Simulation summary

crystal & symmetry & functional & result & experiment \\
\hline
β-SnSe & Cmcm & rev-vdW-DF2 & average volume per atom 26.8 Å3/atom & SnSe (Fm-3m): volume 27.27 Å³/atom (diffraction) \\
VIBr & P2$_1$/m & r2SCAN+U+rVV10 shifted to the HSE06 gap & photon energy at which the direct absorption coefficient reaches 1 μm⁻¹ 3.85 eV; calculated blueshift of the absorption onset from the bandgap 0.00 eV; photon energy at which the direct absorption coefficient reaches 10 μm⁻¹ 4.15 eV; absorption coefficient at 589 nm from direct transitions 0.00 per μm; photovoltaic efficiency limit of a 0.5 μm film from direct optical transitions 0.1 % & - \\